DFT results

Formula; Symmetry; System; Theory; Volume [Å³/atom]; observed
ordered Ga0.5In0.5N; R3m, no. 160; -; DFT (PBEsol); 13.4; -
Pb2SiSe4; P2/c; -; r2SCAN meta-GGA; 32.5; Pb2SiSe4 (P21/c): volume 27.97 Å³/atom (diffraction)
CsCaBi; P4/nmm; -; r²SCAN+rVV10; 44.4; -
L12 SnNi3; Pm-3m, no. 221; -; DFT (PBEsol); 12.4; volume 13.03 Å³/atom (diffraction)
ThBiLu2O4; P4/mmm, no. 123; -; r²SCAN+rVV10; 17.3; -
CrFe2SnGe2; Amm2; -; r2SCAN meta-GGA; 16.2; -
LiNbO2; P63/mmc; at 4 GPa; DFT (PBEsol); 9.2; LiNbO2 (P63/mmc) at ambient pressure: volume 9.66 Å³/atom (diffraction)
Yb3SbN; Pm-3m, no. 221; -; r²SCAN+rVV10; 21.2; -